Within r²SCAN, YInSc2Al2N6 (Cm) is found to have a V/N of 11.1 Å³ per atom.
TaCo (Pm-3m, cubic) was studied in MS2 (remark: not the ground state), where its V/N equals 14.2 Å³ per atom.
Sc3RuAg2 (P4/mmm, tetragonal) (+1% uniaxial strain along [001]) was studied in LAK, where its V/N equals 19.9 Å³ per atom.
Within r²SCAN+U, MnIn(BF4)F2 (C2, monoclinic) is found to have a V/N of 17.7 Å³ per atom.
Within r²SCAN, FrLiLa2O4 (Cmcm) is found to have a V/N of 18.1 Å³ per atom.
MnO (Cm, monoclinic) (at 2 GPa) was studied in rigid-ion Morse (force field) (remark: doubtful: it relaxed to a cell whose proportions differ from the given one's by over 8%), where its V/N equals 13.7 Å³ per atom. In the lab, MnO (Fm-3m) at ambient pressure shows a volume of 10.99 Å³/atom (diffraction).
Within GGA-PBEsol, LuWO4 (P2/c) (at 10 GPa) is found to have a V/N of 11.0 Å³ per atom.
In4NP2As (R3m, rhombohedral) (at 2 GPa) was studied in GGA-PBEsol, where its V/N equals 22.8 Å³ per atom.
Within SG4, Mg3SnPb2As3Sb3 (Cm, monoclinic) is found to have a V/N of 31.0 Å³ per atom.
Within r²SCAN, La2Pt15Au2 (R-3m) is found to have a V/N of 17.7 Å³ per atom.
Within r²SCAN, Sc4Mg3Bi (C2/m, monoclinic) is found to have a V/N of 23.4 Å³ per atom.
Rb2RhCl6 (Fm-3m) was studied in r²SCAN+rVV10, where its V/N equals 25.7 Å³ per atom.
Within r²SCAN, K2NiF4-type Sr2HfO4 is found to have a V/N of 15.2 Å³ per atom.
CaAg2SnTe4 (I-42m, tetragonal) was studied in GGA-PBEsol, where its V/N equals 34.7 Å³ per atom.
Within MACE-MPA-0 (machine-learned potential), LaCuSb (P63/mmc, hexagonal) is found to have a V/N of 24.9 Å³ per atom.
Within r²SCAN+rVV10, CaIn2I2Br2 (C2/m, monoclinic) is found to have a V/N of 37.1 Å³ per atom.
Within r²SCAN, Ba2Cd(HPO4)2(H2PO4)2 (P21/c, monoclinic) is found to have a V/N of 11.6 Å³ per atom. In experiments on it, the volume is 11.49 Å³/atom (diffraction).
Ti2GeO2 (P63/m) was studied in r²SCAN, where its V/N equals 12.9 Å³ per atom.
rock-salt ZnO (-1.5% uniaxial strain along [001]) was studied in GGA-PBEsol, where its V/N equals 9.7 Å³ per atom. As measured, unstrained ZnO (P63mc) has a volume of 11.90 Å³/atom (293 K, diffraction).
Within PET-OMat-S (machine-learned potential), Co3Si (Pm-3m, cubic) is found to have a V/N of 10.6 Å³ per atom.
Within SevenNet-0 (machine-learned potential), In4As3N (Pm-3m, cubic) is found to have a V/N of 22.1 Å³ per atom.
SrMg2PtAu (I4mm, tetragonal) was studied in r²SCAN, where its V/N equals 22.6 Å³ per atom.
K2UPu2S6 (C2/m) was studied in r²SCAN+rVV10, where its V/N equals 28.9 Å³ per atom.
Within r²SCAN+rVV10, KCuUTe3 (Cmcm, orthorhombic) is found to have a V/N of 31.5 Å³ per atom.
Within r²SCAN+D3(BJ), Mg2AlSi2 (Immm, orthorhombic) (+0.8% uniaxial strain along [010]) is found to have a V/N of 17.7 Å³ per atom.
Within r²SCAN+U, AlGeBO5 (Pnnm, orthorhombic) is found to have a V/N of 9.7 Å³ per atom.
Within Stillinger-Weber (force field), Cd2HgZn3S6 (P3m1, trigonal) is found to have a V/N of 22.2 Å³ per atom.
Within r²SCAN, ScCr2Pd9 (P4/mmm) is found to have a V/N of 15.1 Å³ per atom.
Within r²SCAN, Nb2Sn3Pb (Fdd2, orthorhombic) is found to have a V/N of 23.0 Å³ per atom.
Within HSE06, Cu2Ga2Se2TeS (C2, monoclinic) is found to have a V/N of 22.6 Å³ per atom.
Zr6CN5 (P-31m) was studied in PET-MAD-S 1.6 (machine-learned potential), where its V/N equals 12.2 Å³ per atom.
MnCu5Au2 (I4/mmm) was studied in r²SCAN, where its V/N equals 13.5 Å³ per atom.